{"compound": "Ba₂Cu₃AuSb₄", "space_group": "P4̄m2", "method": "r²SCAN", "average Bader charge of Ba [e]": 1.29, "average Bader charge of Cu [e]": -0.08, "average Bader charge of Au [e]": -0.69, "average Bader charge of Sb [e]": -0.41}
{"compound": "film of hexagonal Co(101̄0) on orthorhombic PtSi(101)", "method": "r²SCAN+rVV10", "work of separation W_sep [J m⁻²]": 3.86, "minimum atom–atom distance between film and substrate [angstrom]": 2.20, "ΔΦ (film relative to the substrate) [eV]": -0.30}
{"compound": "Zr₃VCo₈", "space_group": "R3m", "method": "r²SCAN", "volume scaling exponent of the magnetic moment": 1.86, "bulk modulus −V(∂P/∂V) [GPa]": 163}
{"compound": "BaCaSi₄", "space_group": "P6/mmm", "system": "1 + 1 superlattice", "method": "GGA-PBEsol", "remark": "doubtful: differences from other cells or methods may come from unequal k-meshes, smearings or other settings", "incompressibility [GPa]": 58}
{"compound": "La₂Al₂Sn", "space_group": "P4/mbm", "system": "(3 0 1) surface plane", "method": "r²SCAN", "γ_surf [J m⁻²]": 0.92}
{"compound": "La₃PdSi₃", "space_group": "Imm2", "method": "r²SCAN", "elastic stiffness C44 [GPa]": 24.5, "elastic stiffness C55 [GPa]": 24.0, "elastic stiffness C66 [GPa]": 44.3}
{"compound": "tetragonal SiS₂", "space_group": "I4̄2d", "system": "(1 1 2) surface plane, top layer half a plane of S, then S and Si, from the bulk band edges", "method": "r²SCAN", "surface EA [eV]": 3.52}
{"compound": "Mg₃RhCu", "space_group": "Cmcm", "method": "r²SCAN", "perceptual lightness L*": 79, "CIE a*": 3, "CIE b*": -2, "C* (CIELAB color)": 4}
{"compound": "BaNiO₂", "space_group": "Cmcm", "system": "Mn_Ni", "method": "r²SCAN with HSE06 band edges", "zero-phonon transition energy for electron capture by the q = +1 defect [eV]": 1.42}
{"compound": "YTa₃N₆", "space_group": "P2₁/m", "method": "r²SCAN + spin-orbit coupling", "remark": "The undoped crystal's own electrons and holes change the coefficient by 10 μV/K or more up to 10¹⁹ per cm³ at 900 K, and the second set's often at heavier doping and lower temperature too. Those values hang on the gap, and on giving electrons and holes the same relaxation time. r2SCAN usually makes a gap too narrow. HSE06 gives these bands a gap of 1.29 eV", "undoped Seebeck coefficient at 600 K [μV/K]": -134, "undoped Seebeck coefficient at 900 K [μV/K]": -124}
{"compound": "Ga4PAs2Sb", "space_group": "I-4", "system": "-3% uniaxial strain along [110]", "method": "HSE06", "a [angstrom]": 5.659, "unit-cell edge length c [angstrom]": 11.61, "density ρ [g/cm³]": 5.194, "⟨d_NN⟩ [angstrom]": 2.426, "shortest bond length from As to its first coordination sphere [angstrom]": 2.435, "maximum distance from As to its first-shell neighbors [angstrom]": 2.488}
{"compound": "Al₂Ga₂TeSe₂S", "space_group": "Pm", "method": "HSE06+D3(BJ)", "ΔH_f [eV per atom]": -0.70}
{"compound": "Heusler Rh2MnGe", "space_group": "Fm-3m", "system": "(211) surface", "method": "r²SCAN", "work function Φ [eV]": 4.22}
{"compound": "BaIn2P2", "space_group": "P63/mmc", "system": "(10-10) surface, ending in In (out of InP) over P (out of InP) and Ba, from the bulk band edges", "method": "r²SCAN+rVV10", "surface ionization potential (IP) [eV]": 2.65}
{"compound": "CuI", "space_group": "P3m1", "method": "HSE06", "calculated E_g^dir [eV]": 2.95, "calculated E_g^SOC [eV]": 2.64, "calculated minimum direct band gap with spin-orbit coupling [eV]": 2.64, "measured": "CuI (F-43m): band gap = 3.1 eV (approximate value), band gap = 2.95 eV"}
{"compound": "Fe₂Si", "space_group": "P3̄m1", "system": "-0.8% uniaxial strain along [0001]", "method": "LDA", "V/N [A^3/atom]": 10.1}